{"compound": "orthorhombic KNiF₅", "space_group": "P2₁2₁2₁", "method": "DFT (r2SCAN)", "density [g/cm³]": 3.45, "energy above competing phases [meV/atom]": -27, "cohesive energy [eV/atom]": 3.58}
{"compound": "monoclinic KBiHgS₃", "space_group": "P2₁/m", "method": "r²SCAN+SOC", "valence spin splitting [meV]": 0.00, "valence spin splitting coefficient α [eV Å]": 0.00, "conduction spin splitting [meV]": 0.00, "conduction spin splitting coefficient α [eV Å]": 0.00}
{"compound": "orthorhombic RaYAuSe₃", "space_group": "Cmcm", "method": "r²SCAN+rVV10", "field gradient's asymmetry (Ra)": 0.94, "field gradient Vzz (Y) [×10²¹ V/m²]": 2.72, "field gradient's asymmetry (Y)": 0.51}
{"compound": "monoclinic KCaCuCl₄", "space_group": "P2₁/m", "method": "r²SCAN+rVV10", "mean Bader basin volume (K) [Å³]": 21.3, "mean Bader basin volume (Ca) [Å³]": 13.5, "mean Bader basin volume (Cu) [Å³]": 13.6, "mean Bader basin volume (Cl) [Å³]": 30.5}
{"compound": "rhombohedral NdAu₃Al₇", "space_group": "R3̄c", "system": "(101̄1) face, outermost layer Al, subsurface AuAl and Nd", "method": "DFT (r2SCAN)", "work function [eV]": 4.04}
{"compound": "tetragonal Zr₄NiGa", "space_group": "P4/mcc", "system": "at 6 GPa", "method": "WC+SOC", "density of states within about 0.4 eV of the Fermi level [states/eV per atom]": 1.203}
{"compound": "orthorhombic Ba₃AlSb₃", "space_group": "Cmce", "system": "conduction-band electrons", "method": "HSE06+SOC", "Seebeck coefficient at 300 K (doping 1e+18 per cm³) [μV/K]": -416, "Seebeck coefficient at 300 K (doping 1e+19 per cm³) [μV/K]": -225, "Seebeck coefficient at 300 K (doping 1e+20 per cm³) [μV/K]": -81}
{"compound": "orthorhombic Bi₂NiRuO₈", "space_group": "Cmmm", "method": "r²SCAN+U", "mean Bader charge (Bi) [e]": 2.52, "mean Bader charge (Ni) [e]": 1.41, "mean Bader charge (Ru) [e]": 2.03, "mean Bader charge (O) [e]": -1.06}
{"compound": "Ca2TcC2", "space_group": "Pnma", "system": "(011) surface", "method": "DFT-PBEsol", "surface energy [J/m²]": 0.99}
{"compound": "Ir₃Ge₇(110) (Im3̄m) with a Sr₃SnO(110) (Pm3̄m) overlayer", "method": "r²SCAN+rVV10", "work of separation [J/m²]": 1.70, "shortest distance across [Å]": 2.84, "contact potential [eV]": -2.86}
{"compound": "Zr2I3Cl3", "space_group": "Amm2", "method": "r²SCAN+rVV10", "mean Bader charge (Zr) [e]": 1.82, "mean Bader charge (I) [e]": -0.53, "mean Bader charge (Cl) [e]": -0.69}
{"compound": "Na2LiFeH6", "space_group": "Fm-3m", "method": "r²SCAN+SOC", "density of states within about 0.2 eV of the Fermi level [states/eV per atom]": 0.460, "largest spin moment on one atom [μB]": 1.130, "largest orbital moment on one atom, in size [μB]": 0.178}
{"compound": "orthorhombic RaBeH₄", "space_group": "Ama2", "method": "DFT (r2SCAN)", "mean Bader charge (Ra) [e]": 1.57, "mean Bader charge (Be) [e]": 1.61, "mean Bader charge (H) [e]": -0.79}
{"compound": "B1 CdSe", "system": "-0.75% uniaxial strain along [001]", "method": "DFT-PBEsol", "volume [Å³ per atom]": 22.1, "lab value": "unstrained CdSe (P63mc): volume 28.05 Å³/atom (diffraction)"}
{"compound": "monoclinic CsAgScCl₅", "space_group": "C2/c", "method": "r²SCAN+rVV10", "mean Bader charge (Cs) [e]": 0.88, "mean Bader charge (Ag) [e]": 0.62, "mean Bader charge (Sc) [e]": 2.02, "mean Bader charge (Cl) [e]": -0.70}
{"compound": "monoclinic NaBiSnS₃", "space_group": "P2₁/m", "method": "r²SCAN+rVV10", "field gradient Vzz (Na) [×10²¹ V/m²]": 0.30, "field gradient's asymmetry (Na)": 0.31, "quadrupole coupling size (Na) [MHz]": 0.759, "highest NQR line (Na) [MHz]": 0.385, "field gradient Vzz (Bi) [×10²¹ V/m²]": 4.13, "field gradient's asymmetry (Bi)": 0.09}